First-principles data

DFT-r2SCAN gives K2O9U3 [P4mm] a calculated lowest direct bandgap of 0.27 eV.
DFT-HSE06 predicts that Ba2CaMoO6 [I4/m] has a calculated lowest direct bandgap of 3.64 eV, a volumetric mass density of 5.74 g cm⁻³ and an energy above the convex hull of competing phases of -39 meV atom⁻¹.
PBE0 gives AgAlTe2 [I-42d] a calculated lowest direct bandgap of 2.72 eV, a bandgap calculated with spin–orbit coupling (SOC) of 2.51 eV and a volumetric mass density of 5.26 g cm⁻³. As measured, it has a band gap of 2.27 eV (chalcopyrite, direct) and a band gap of 2.27 eV (300 K, room-temperature measurement quoted from Tell et al.).
DFT-HSE06 predicts that Na2O3S [P-3] has a calculated lowest direct bandgap of 6.72 eV.